Simulation summary

formula	symmetry	case	experiment	method	result
cubic perovskite BaSiO3	-	-	-	GAM	calculated smallest valence-to-conduction band gap at the same k-point 1.033 eV
tetragonal Sc2InN3(100) surface	P4/nmm, #129	d_slab = 9.6 Å	-	DFT-HSE06	calculated smallest valence-to-conduction band gap at the same k-point 0.783 eV
hexagonal BaCdSe2	P63/mmc, #194	-	-	HSE12+SOC	calculated smallest valence-to-conduction band gap at the same k-point 2.195 eV; directionally averaged hole effective mass (harmonic mean) 0.397 m₀; GH 15.45 GPa; Hill-averaged Young's modulus 42.05 GPa; C11 68.12 GPa; C12 48.03 GPa
cubic perovskite CsCaCl3	Pm-3m, #221	-	-	DFT-HSE06	calculated smallest valence-to-conduction band gap at the same k-point 6.864 eV
wurtz-stannite AgCd2GaS4	-	-	band gap 2.28 eV (single crystal, 297 K, optical absorption edge)	DFT-HSE06	calculated smallest valence-to-conduction band gap at the same k-point 2.235 eV
rhombohedral Mg4Hg3Se3Te4	R3m, #160	-	-	DFT-HSE06	calculated smallest valence-to-conduction band gap at the same k-point 0.931 eV
monoclinic MgP2O6	C2/m, #12	-	-	DFT-HSE06	calculated smallest valence-to-conduction band gap at the same k-point 7.355 eV
trigonal In3GaAl2N6	P3m1, #156	-	-	SCAN0	calculated smallest valence-to-conduction band gap at the same k-point 2.451 eV